Computed values

## AlB2-type chromium diboride, +1% uniaxial strain along [0001], other dimensions held
LDA results
density of electronic states g(E) within roughly 0.4 eV on either side of the Fermi level: 0.671 states/eV per atom
largest local spin magnetic moment μ_spin: 1.447 Bohr magnetons
observed: unstrained CrB2 (hexagonal C32 (AlB2-type), P6/mmm): ordered moment 0.5 μB (single crystal, for Cr, neutron scattering)

## interface between largely disordered Hf₃Ni and a-Al₂O₃, with 7 interfacial O atoms per nm²
r2SCAN with HSE06 band edges results
remark: a learned potential made the glass; doubtful
barrier height Φ_Bp: 4.825 eV

## SrMgBi2 (I4/mmm)
r2SCAN+rVV10 results
incompressibility: 36 GPa

## BaCl₂·2H₂O (No. 14)
r²SCAN results
vibrational contribution to the free energy at 50 K: 159 meV/atom
vibrational contribution to the free energy at 100 K: 156 meV/atom
vibrational contribution to the free energy at 200 K: 143 meV/atom
vibrational contribution to the free energy at 298 K: 124 meV/atom
vibrational contribution to the free energy at 600 K: 34 meV/atom
vibrational contribution to the free energy at 1000 K: -131 meV/atom

## SrZrO₃ (strontium zirconate) (No. 63), +3.6% shear strain between [100] and [001]
PET-OMAD-S (machine-learned potential) results
strain energy: 4.433 meV/atom
shear stress τ: 2.880 GPa

## alpha-indium(I) chloride (No. 198), on the r2SCAN+rVV10 structure
PBEsol-1/2 results
calculated smallest valence-to-conduction band separation at the same k-point: 3.17 eV

## monoclinic zirconia (No. 14), complex of magnesium replacing zirconium and silicon replacing zirconium
PBE0 results
pairing energy ((Mg(Zr)–Si(Zr))′′ from Mg(Zr)′′ + Si(Zr)×, positive means attraction): 0.57 eV

## CrSe₂ (chromium diselenide) (No. 63)
rVV10 results
mean atomic volume: 19.8 Å^3/atom

## CoPtNi2Al2 (P4mm)
HSE12s results
density of electronic states g(E) within roughly 0.2 eV on either side of the Fermi level: 0.284 states/eV per atom
spin polarization near E_F: -5.40 %
largest local spin magnetic moment μ_spin: 1.992 Bohr magnetons

## Ti3TaO7 (C2221)
HSE results
net magnetization: 0.14 μB per atom

## Sr₂Ba₂SiGe (No. 115)
GGA-PBEsol results
remark: without LO-TO splitting
highest optical phonon frequency at Γ: 190 cm⁻¹

## Au (gold)
vdW-DF3-opt2 results
elastic stiffness c33: 171 GPa
elastic stiffness c44: 30.4 GPa
elastic stiffness c66: 30.4 GPa
observed: C44 42 GPa (fcc)

## SnNi₄Zr (No. 216), neutral zirconium-site vacancy, Zr-rich
r²SCAN results
formation energy without structural relaxation: 3.62 eV
change in net magnetisation: -4.4 Bohr magnetons

## Sc5SiTe4 (I4/m)
GGA-PBEsol results
incompressibility: 70 GPa

## CoLuTe (No. 216)
r²SCAN results
incompressibility: 113 GPa

## alpha-magnesium chloride
r2SCAN+rVV10 results
calculated band-gap energy: 6.35 eV
observed: band gap 9.2 eV